Mg3N2 (Ia-3): theory against experiment

Lattice constant a
- expt.: 9.93 Å (body-centred cubic)
- expt.: 9.964 Å (bixbyite)
- expt.: 9.95 Å (cubic)
- calculated, DFT (r2SCAN): 9.917 Å
- calculated, hybrid DFT (HSE06): 9.919 Å

Cohesive energy
- expt.: 439.58 kcal/mol, or 3.8124 eV per atom (0 K)
- calculated, r2SCAN+rVV10: 3.97 eV/atom
- calculated, DFT (r2SCAN): 3.86 eV/atom
- calculated, diffusion Monte Carlo on cohesion (with LDA's fixed nodes): 3.761 eV/atom

Heat capacity at 300 K
- expt.: 24.05 cal/(mol K) (heat capacity, α, 293 K)
- expt.: 104.6 J/(mol K) (heat capacity, 298 K)
- expt.: 25 cal/(mol K) (heat capacity, 298.15 K)
- calculated, DFT (r2SCAN): 94 J/(K mol Mg3N2)

Band gap
- expt.: 2.8 eV
- calculated, DD-RSH-CAM: 3.34 eV
- calculated, HISS: 3.55 eV
- calculated, evGW0: 3.44 eV
- calculated, GW (G0W0 from r2SCAN): 3.29 eV
- calculated, an optimally tuned hybrid: 3.18 eV
- calculated, DFT (r2SCAN): 2.22 eV
- calculated, TASK: 3.08 eV
- calculated, G0W0 from r2SCAN, by G0W0 to which the spectrum is moved: 3.32 eV
- calculated, HSE06+D3: 3.00 eV
- calculated, G0W0 from r2SCAN: 3.32 eV
- calculated, r2SCAN+rVV10: 2.20 eV
- calculated, r2SCANh: 2.88 eV
- calculated, DD-r2SCANH: 3.50 eV
- calculated, hybrid DFT (HSE06): 2.75 eV

Density
- expt.: 2.71 g/cm³ (body-centred cubic)
- expt.: 2.712 g/cm³ (Mn2O3 type)
- expt.: 2.72 g/cm³ (X-ray density)
- calculated, hybrid DFT (HSE06): 2.75 g/cm³
- calculated, DFT (r2SCAN): 2.74 g/cm³
- calculated, r2SCAN+rVV10: 2.75 g/cm³
- calculated, HSE06+D3: 2.86 g/cm³
- calculated, r2SCANh: 2.76 g/cm³

Formation energy
- expt.: -461.2 kJ/mol, or -0.956 eV/atom (formation enthalpy, 298 K)
- expt.: -115.2 kcal/mol, or -0.9991 eV/atom (formation enthalpy, 298 K)
- expt.: -460.66 kJ/mol, or -0.95488 eV/atom (formation enthalpy, 298 K)
- calculated, r2SCAN+rVV10: -0.96 eV/atom
- calculated, MACE-MPA-0 (machine-learned potential): -0.799 eV/atom
- calculated, HSE06+D3: -0.916 eV/atom
- calculated, DFT (PBEsol): -0.812 eV/atom
- calculated, PET-OMAD-S+D3(BJ) (machine-learned potential): -0.933 eV/atom
- calculated, r2SCAN+D3(BJ): -0.98 eV/atom
- calculated, PET-MAD-S 1.6 (machine-learned potential): -0.948 eV/atom
- calculated, PET-OMat-S (machine-learned potential): -0.799 eV/atom
- calculated, r2SCANh: -0.923 eV/atom
- calculated, SevenNet-0 (machine-learned potential): -0.789 eV/atom
- calculated, hybrid DFT (HSE06): -0.781 eV/atom
- calculated, SevenNet-l3i5 (machine-learned potential): -0.777 eV/atom
- calculated, DFT (r2SCAN): -0.922 eV/atom